With r2SCAN+rVV10, we obtain for Na3YCl6 (No. 148) an energy above competing phases of 15 meV/atom.
With PET-OMAD-S (machine-learned potential), we obtain for Cr3Si-type V3Au a longitudinal speed of sound in a polycrystal of 5.249 km/s, a transverse speed of sound in a polycrystal of 2.583 km/s and an elastic Debye temperature of 359.4 K.
Calculations on AgAu (No. 156) with PBEsol yield a density of states within about 0.2 eV of the Fermi level of 0.275 states/eV per atom, a Drude plasma energy (mean over directions) of 8.441 eV, a Drude plasma energy (in the basal plane) of 8.873 eV, a Drude plasma energy (along c) of 7.503 eV, a resistivity times mean free path, ρλ (mean over directions) of 8.998 10⁻¹⁶ Ω m² and a resistivity times mean free path, ρλ (in the basal plane) of 8.066 10⁻¹⁶ Ω m². When Au0.5Ag0.5 (alloy, Fm-3m) is measured, the plasma energy is 9.02 eV (film, Drude term of a Drude plus two-critical-point model).
Calculations on Hg in GaN with VASP (PBE) yield a level above the valence edge of 0.5736 eV, a barrier to hole capture of 0.457 eV, a DLTS peak temperature of 320 K and a luminescence energy of 2.61 eV.
Calculations on La2Ru3Zn14 (No. 166) with r2SCAN yield a net moment of 0.00 μB per atom.
With PBE, we obtain for MgZr2Be2 (No. 127) a volume of 16.9 Å³ per atom.
Calculations on Y2C (No. 166) (-1.5% strain applied along the [0001] axis) with PET-OMat-S (machine-learned potential) yield a lowest optical phonon at the zone centre (negative if imaginary) of 131.1 cm⁻¹.
Calculations on h-BN (No. 194) with GLLB-SC (remark: doubtful) yield a hole mass (harmonic mean over directions) of 1.085 m_e.
Calculations on ZnAl2Te4 (No. 121) with r2SCAN+rVV10 yield a density of 4.81 g/cm³, an energy above competing phases of 100 meV/atom and a cohesive energy of 3.19 eV/atom. In the lab, ZnAl2Te4 (defect chalcopyrite, I-4) shows a density of 4.95 g/cm³ (structure uncertain).
With PBE, we obtain for Ru4CuGa3 (No. 229) a density of 10.30 g/cm³, an energy above competing phases of 97 meV/atom, a cohesive energy of 4.92 eV/atom and a states at Fermi level of 0.99 per eV per atom.
With r2SCAN, we obtain for Cu2In2TiS4 (No. 132) a net moment of 0.00 μB per atom.
With r2SCAN, we obtain for CsSmZnTe3 (No. 63) a volume of 37.8 Å³ per atom. Measurements on it find a volume of 36.31 Å³/atom (153 K, diffraction).
Calculations on AgNO3 (P-421m) with r2SCAN+rVV10 yield a volume of 11.4 Å³ per atom. In experiments on AgNO3 (Pbca), the volume is 12.97 Å³/atom (diffraction).
Calculations on MgV3(BO3)2(CO3)2 (No. 2) with r2SCAN yield a density of 3.75 g/cm³, a cohesive energy of 6.20 eV/atom and a states at Fermi level of 0.10 per eV per atom.
Calculations on the (101) surface of CrIr (Pmma) (no spin) with PBE yield a work function of 4.53 eV.
With PET-MAD-S 1.6 (machine-learned potential), we obtain for HfNb3N4 (No. 187) a volume of 10.9 Å³ per atom.
With AM05, we obtain for ordered InP0.2As0.8 (No. 8) (biaxial ε_∥ = -3%, (001) plane) an energy relative to the unstrained cell of 15.26 meV/atom and a mean in-plane stress, positive in tension of -2.998 GPa.
With r2SCAN, we obtain for the (100) facet of BaNiN (No. 57) a surface energy of 0.90 J/m².
Calculations on Hg3In2Se6 (No. 157) with r2SCAN with spin-orbit coupling yield a valley splitting of the valence edge in r2SCAN of 0.000 meV.
With PBEsol, we obtain for USbS (P4/nmm) a mean linear thermal expansion at 300 K in the full quasi-harmonic approximation by PBEsol of 12.5 10⁻⁶/K and a share of the other modes' expansion at 300 K that stiffening modes cancel, by PBEsol of 0.0 %.
With a learned potential, on slabs that it relaxed and DFT didn't, we obtain for Ba2ZnF6 (No. 139) a mean surface energy of the equilibrium shape, from slabs that a learned potential relaxed and DFT didn't of 0.50 J/m², a share of the equilibrium shape on its main form of face, from slabs that a learned potential relaxed and DFT didn't of 92 %, a flatness of the equilibrium shape, from slabs that a learned potential relaxed and DFT didn't of 1.05, an elongation of the equilibrium shape, from slabs that a learned potential relaxed and DFT didn't of 1 and a sphericity of the equilibrium shape, from slabs that a learned potential relaxed and DFT didn't of 0.88.
With PET-OMAD-S (machine-learned potential), we obtain for cubic CdF2 (at p = 2.5 GPa) a longitudinal speed of sound in a polycrystal of 4.910 km/s, a transverse speed of sound in a polycrystal of 2.130 km/s and an elastic Debye temperature of 306.6 K. When CdF2 (CaF2 type, Fm-3m) at ambient pressure is measured, the Debye temperature is 317 K (298 K, diffraction, X-ray Debye-Waller factors). When CdF2 (fluorite, Fm-3m) at ambient pressure is measured, the longitudinal speed of sound is 4.829 km/s (295 K, Hill average of single-crystal constants, ultrasonic pulse) and the transverse speed of sound is 2.274 km/s (295 K, Hill average of single-crystal constants, ultrasonic pulse).
With PBEsol, we obtain for Mg2SiO4 (No. 227) (biaxial ε_∥ = -0.8%, (001) plane) a density of 3.584 g/cm³, a mean distance to the nearest neighbour of 1.777 Å, a shortest distance from O to its first shell of neighbours of 1.669 Å, a longest distance from O to its first shell of neighbours of 1.669 Å and a strain normal to the (001) plane of 0.556 %. When unstrained Mg2SiO4 (ringwoodite, Fd-3m) is measured, the density is 3.563 g/cm³.
With rev-vdW-DF2, we obtain for Si2O3BrCl (No. 1) a density of 2.26 g/cm³.
Calculations on LiBaSb (No. 194) with HSE06 yield a calculated least direct gap of 1.45 eV.
Calculations on Sc2ZrO4S (No. 194) with PBE yield a density of 4.49 g/cm³, an energy above competing phases of 34 meV/atom and a cohesive energy of 6.89 eV/atom.
With r2SCAN, we obtain for Zn3Cd3S2Se2Te2 (No. 6) (1:1 superlattice) (remark: doubtful: it includes the strain energy of another functional's geometry) an energy of formation of -0.72 eV per atom.
With r2SCAN, we obtain for Ca2RhH4 (No. 139) a resistivity at 300 K of 26.9 μΩ cm.
With PBEsol with the coupling to phonons, we obtain for TiAl3-type TaGa3 a Sommerfeld coefficient γ of 2.07 mJ/(mol K²).
Calculations on tetragonal SrC2 (I4/mmm) with r2SCAN yield a volume of 19.1 Å³ per atom. In experiments on SrC2 (I4/mmm), the volume is 19.09 Å³/atom (diffraction).
With r2SCAN, we obtain for ZrIrP (F-43m) a density of 9.61 g/cm³, an energy above competing phases of 182 meV/atom and a cohesive energy of 6.48 eV/atom.
Calculations on Zn2PO4 (P-1) with HSE06 yield a calculated least direct gap of 4.28 eV.